C14H22Cd2N6O12 in P-1 | HSE06 hybrid DFT | calculated bandgap energy 4.66 eV
Zr2RuIn in P4/mmm | HSE06 hybrid DFT | calculated bandgap energy 0.00 eV
NaHoF4 in I4/mcm | r2SCAN0 (remark: 4f levels left out) | calculated bandgap energy 10.49 eV
BaAgBi in P-6m2, (11-20) facet, 9.7 Å thick | HSE06 hybrid DFT | calculated bandgap energy 0.38 eV
LuZrTi2P2 in I4mm, -0.75% (001) biaxial strain | DFT (PBEsol) | calculated bandgap energy 0.00 eV
C10H11CrNO2 in P21/m | HSE06 hybrid DFT | calculated bandgap energy 4.14 eV
YScIn2N4 in P4mm, (110) surface, 9.4 Å film | HSE12s | calculated bandgap energy 1.69 eV
rock-salt ZnO in Fm-3m, +0.75% uniaxial strain along [001] | DD-RSH-CAM | calculated bandgap energy 3.67 eV [measured: unstrained ZnO (hexagonal, P63mc): band gap 3.35 eV]
CsInCl2 in C2/c, on the lattice of CsInBr2 | HSE06 hybrid DFT | calculated bandgap energy 3.54 eV
CuAlBr4 in P-42c | r2SCAN+rVV10 | calculated bandgap energy 2.71 eV [measured: optical gap 4.39 eV (powder, diffuse reflectance onset)]
TlInPaCl6 in P-31c | HSE06 hybrid DFT | calculated bandgap energy 3.38 eV
In3Ga3P2As4 in P3m1 | r2SCAN meta-GGA | calculated bandgap energy 0.43 eV